First-principles data

| Crystal | Method | Spin moment of Co [μB] | lab value |
|---|---|---|---|
| trirutile cobalt antimonate | revPBE | 2.52 | ordered moment = 3.3 μB (powder, for Co, neutron diffraction) |